Mg₂NiSn₂ [C2/m, monoclinic]; DFT-r2SCAN; maximum ρλ over the transport axes: 26.6 ×10⁻¹⁶ Ω m²
α-YSF [P4/nmm], at 300 K; DFT-r2SCAN; κph: 5.4 W/m·K; lattice thermal conductivity without isotope scattering: 5.5 W/m·K; lattice contribution to the thermal conductivity with 100 nm grains: 4.2 W/m·K; lattice thermal diffusivity (D_lat): 2.4 mm²/s; heat capacity at constant volume (Cv): 2.29 MJ/(m³ K); heat-capacity-weighted anharmonic phonon linewidth as a percentage of frequency: 2.0
film of Mo (100) on AlInN₂ (010) [wurtzite (10-10)]; r2SCAN+rVV10; shortest interfacial contact distance: 2.03 Å; interface dipole potential: -0.23 eV
NbNi12Zn3 [P4/mmm]; DFT-r2SCAN; ħω_p: 3.22 eV; r.m.s. Fermi speed: 2.82 ×10⁵ m/s; interconnect figure of merit ρλ: 16.5 ×10⁻¹⁶ Ω m²; smallest principal plasma frequency: 2.33 eV; largest principal value of ωp: 3.58 eV; ρ0λ along the best axis: 13.3 ×10⁻¹⁶ Ω m²
Ti₂CoCu [Fm-3m, cubic], (110)-oriented surface, 4.2 Å thick; DFT-HSE06; calculated energy band gap: 0.0 eV
cubic yttrium oxide, Pd in an interstitial position (Pdᵢ); DFT-HSE06 (remark: further charges may be stable); zero-phonon transition energy for hole capture by the q = 0 defect: 2.90 eV; reorganization energy for hole capture by the q = 0 defect: 1.83 eV; PL band maximum ħω_max for radiative capture of a VBM hole in charge state 0: 1.07 eV; luminescence band width at room temperature for capture of a hole by the defect with charge 0: 0.77 eV
Nb3SCl7 [P3m1]; r2SCAN+rVV10; V/N: 22 Å3/atom
lithium niobite (LiNbO₂), +1.6% (11-20) biaxial strain; DFT-r2SCAN; out-of-plane strain normal to (11-20): -0.574 %
Sc₃Mn₂Ga₆ [Pnma, orthorhombic]; DFT-r2SCAN; V/N: 17 Å3/atom [expt.: volume = 16.56 Å³/atom (diffraction)]
film of IrO₂ (100) on TiO₂ (101) [I4₁/amd]; r2SCAN+rVV10; shortest interfacial contact distance: 1.86 Å; interface dipole potential: 0.60 eV
beta-NaFeO2-type zinc germanium nitride; an independent-particle absorption spectrum (r2SCAN, shifted to HSE06's gap); calculated absorption onset offset E_onset − Eg: 0.05 eV; refractive-index anisotropy at 589 nm: 0.020; refractive index at a wavelength of 589 nm: 2.30 [expt.: ZnGeN2 (Pna21): refractive index = 2.46 (film, at 632.8 nm, along c, ellipsometry)]
Nb₃Sb₂Te₅ [I-43m, cubic], evaluated at temperature T = 300 K; DFT-r2SCAN; cubic anharmonic force as a percentage of the harmonic force at classical thermal displacements: 12; percentage contribution of four-phonon processes to the scattering of heat-carrying phonons: 2; coherence contribution to lattice thermal conductivity in percent: 2
Mo2CoB2 [Immm]; DFT-r2SCAN; resistivity at room temperature with current parallel to a: 21 μΩ-cm; ρb(300 K): 16 μΩ-cm; c-axis resistivity at room temperature: 28 μΩ-cm
lithium stannate (Li₂SnO₃) [C2/c, monoclinic]; SevenNet-0 (machine-learned potential); V/N: 12 Å3/atom
monoclinic ZrO2 [P21/c], Hf on Zr's site next to a vacancy of Zr; DFT-HSE06 (remark: the host may rearrange around Hf_Zr–v_Zr(0); Hf_Zr–v_Zr can rearrange into a lower defect; the host may rearrange around v_Zr(0); v_Zr can rearrange into a lower defect); E_bind (Hf_Zr× + V_Zr× → (Hf_Zr-V_Zr)×, isolated defects minus complex): 0.01 eV
Rb₂AgCl₂F₂ [I4/mmm, tetragonal]; DFT-r2SCAN; V/N: 23 Å3/atom